First-principles data

orthorhombic Cl3LiYb in Cmcm | r2SCAN+D4 | atomic volume: 20.3 Å^3/atom
trigonal BaH2O2 in P-3m1 | r²SCAN | total magnetic moment per atom: 0.00 Bohr magnetons per atom
orthorhombic CsO in Immm, (001) in-plane biaxial strain of +2.4% | WC | calculated minimum direct energy gap: 1.740 eV
monoclinic Ca2Rb5Se12Y5 in Pm | r2SCAN+rVV10 | atomic volume: 29.6 Å^3/atom
zinc-blende AlP, ε_[001] = -2%, uniaxial | GGA-PBEsol | mass per unit volume: 2.365 g/cc | ⟨d_NN⟩: 2.364 Å | minimum first-shell distance around Al: 2.364 Å | longest Al bond length in the first coordination shell: 2.364 Å | average lateral strain: 0.699 % [measured: unstrained AlP (zincblende, F-43m): density 2.42 g/cm³ (298 K)]
delafossite AgScO2 in R-3m | the Bethe-Salpeter equation (on r2SCAN's bands) | lowest singlet exciton binding energy from the Bethe–Salpeter equation: 0.332 eV | E(first bright exciton) − E(S_1): 0.000 meV | total oscillator strength per unit volume of the lowest-energy bright exciton: 9.85 per nm³ | E(S_1) − E(T_1): 77.7 meV
beta-AsLi3O4 | GGA-PBE | calculated smallest direct band-gap energy E_g,dir: 4.42 eV
Cu3Al in Pm-3n | GGA-PBEsol | mass per unit volume: 7.443 g/cc | ⟨d_NN⟩: 2.366 Å | lattice constant a: 4.596 Å | mean bond length between the Cu site and its 14 nearest neighbours: 2.671 Å
rock-salt AsSc in Fm-3m, (001) in-plane biaxial strain of -1.2% | GGA-PBEsol | atomic volume: 19.4 Å^3/atom [measured: unstrained AsSc (Fm-3m): volume 20.39 Å³/atom (diffraction)]
Ag4AlO2 in R-3m | linear response in PBEsol | λ_ep: 0.11
trigonal MnNiO6Te in P312 | r2SCAN+U | atomic volume: 10.5 Å^3/atom
monoclinic AlFeO8Sb2 in P2/m | r2SCAN+U | max. atomic moment: 4.02 Bohr magnetons | net magnetization: 0.00 T | E(lowest non-FM order) − E(FM): -17 meV per magnetic atom
monoclinic B6Be in C2/m | GGA-PBE | total magnetic moment per atom: 0.00 Bohr magnetons per atom
half-Heusler AsIrZr | r2SCAN+rVV10 | CBM effective mass: 0.15 m0
AuCu3-type YIn3 in Pm-3m | DFT-LDA (remark: doubtful) | mean Fermi speed: 6.399 10⁵ m/s
cubic Co2GeLi in Fm-3m | r²SCAN | atomic volume: 10.6 Å^3/atom [measured: volume 11.41 Å³/atom (diffraction)]
rock-salt BaSe in Fm-3m | HSE06@PBE | calculated energy gap: 2.69 eV [measured: band gap 3.42 eV (NaCl type, single crystal, 2 K, indirect, X conduction band to Γ valence band)]
InAlN2 in R3m, +1% biaxial strain in the (0001) plane, other dimensions held | GGA-PBEsol | ⟨d_NN⟩: 1.961 Å | minimum first-shell distance around Al: 1.870 Å | longest Al bond length in the first coordination shell: 2.000 Å
tetragonal Al2GeTi in I4/mmm | r²SCAN | r2SCAN resistivity of a square wire of width 8 nm at 300 K: 45.1 uOhm cm
trigonal BeS2Zn in P3m1, ε_[0001] = +3%, uniaxial | GGA-PBEsol | average lateral strain: -0.629 %
tetragonal BaFe2HoO5 in P4/mmm | GGA-PBE (remark: 4f moments left out) | max. atomic moment: 3.20 Bohr magnetons | net magnetization: 0.00 T | magnitude of the spin polarization at the Fermi level: 0.0 % | E(lowest non-FM order) − E(FM): -94 meV per magnetic atom
rock-salt SSc in Fm-3m | GGA-PBEsol | electronic density of states near the Fermi level (within about 0.2 eV): 0.505 states/eV per atom | mean Fermi speed: 7.514 10⁵ m/s | G_Hill: 60.21 GPa | Young's modulus E in the Hill approximation: 153.0 GPa | stiffness matrix element C11: 274.2 GPa | stiffness matrix element C12: 29.33 GPa
In2Sn in Fm-3m | GGA-PBE | ΔE_f: 0.05 eV per atom
AuSb7Te in P3m1 | r²SCAN | ΔE_f: 0.01 eV per atom
tetragonal Mn4Na3Sb4 in P4mm, double counting: fixed, kelvin: 600 | PBEsol+DMFT at 600 K with a fixed double counting | magnetic-ion share of the DMFT DOS at the gap edge where that share is smaller (0 if gapless or if a wide band sets the gap): 0.0 %
rhombohedral BaI6Pb2 in R-3 | vdW-DF-cx | ΔE vs. competing phases: 38 meV/atom
V2CO in R-3m, (11-20) surface, 5.8 Å film | DFT-LDA | electron work function: 4.18 eV
triclinic Cu2Mg3Ni2O8 in P-1 | r²SCAN | ΔE vs. competing phases: 24 meV/atom | density of states at the Fermi level: 0.02 per eV per atom
cubic BF6KRb2 in Fm-3m | r²SCAN | occupied Rb p-band center: -7.39 eV | F p-band minimum minus Rb p-band maximum: 2.63 eV
orthorhombic EuMg2Pd in Cmcm | GGA-PBE | mass per unit volume: 5.31 g/cc | ΔE vs. competing phases: -17 meV/atom | E_coh: 2.66 eV per atom | density of states at the Fermi level: 0.74 per eV per atom
hexagonal AgLaO2 in P63/mmc | r²SCAN | ΔE_f: -2.37 eV per atom
monoclinic AlGaO3 in C2/m | WC | calculated energy gap: 3.11 eV [measured: AlGaO3 (alloy, R-3c): band gap 6.45 eV (film, XPS energy-loss onset)]